Computed values

At the r²SCAN level, Al2NiTi in P4/mmm shows a V/N of 14.0 Å^3/atom.
According to HSE06, SnRaO3 in Pm-3m has a theoretical lowest direct bandgap of 2.23 eV, a theoretical band-gap energy (incl. SOC) of 2.01 eV and a theoretical minimum vertical band gap in the presence of SOC of 2.01 eV.
According to r²SCAN+rVV10, Sn4NaSe8 in R-3m has a G-modulus of 16 GPa and a modulus of elasticity in tension of 40 GPa.
At the r²SCAN level, Ni2RhSb6 in P-31m shows an ε_2^inter(0.5 eV) of 27, an ε_2^inter(0.75 eV) of 28, an ε_2^inter(1 eV) of 23, an ε_2^inter(1.25 eV) of 27, an ε_2^inter(1.5 eV) of 36 and an ε_2^inter(2 eV) of 47.
At the r²SCAN level, PdAgAu6 in Amm2 shows an average interband ε₂ between 800 and 2500 nm of 13.
According to r²SCAN+rVV10, CaSr2Se3 in P-3m1 (absolute temperature 600 K) has a frequency ω at which the normalized cumulative κ_L of 100 nm grains reaches 50% of 79 cm-1 and a frequency ω at which the normalized cumulative κ_L of 100 nm grains reaches 90% of 128 cm-1.
According to r²SCAN, AgGeF5 in C2/c has a V/N of 14.9 Å^3/atom.
At the r²SCAN level, Al2Rh3Hf in P4/mmm shows a magnitude of the Al quadrupole coupling constant of 1.04 MHz and a maximum aluminum nuclear quadrupole resonance (NQR) frequency of 0.313 MHz.
According to r²SCAN+rVV10, Pb3SnIn2Fe6 in Imm2 (under an applied pressure of 3 GPa) (remark: not the ground state) has a theoretical band gap of 0.00 eV.
According to vdW-DF-cx, matlockite-type BaFCl in P4/nmm has a V/N of 22.6 Å^3/atom. In experiments on it, the volume is 23.56 Å³/atom (diffraction).
At the r²SCAN level, Hf2UCa3N6 in C2/m shows a saturation magnetisation μ_0M_s of 0.076 T and a spin polarisation at the Fermi level of 6 %.
According to r²SCAN, NbPdZn in Cmcm has a compression modulus of 163 GPa.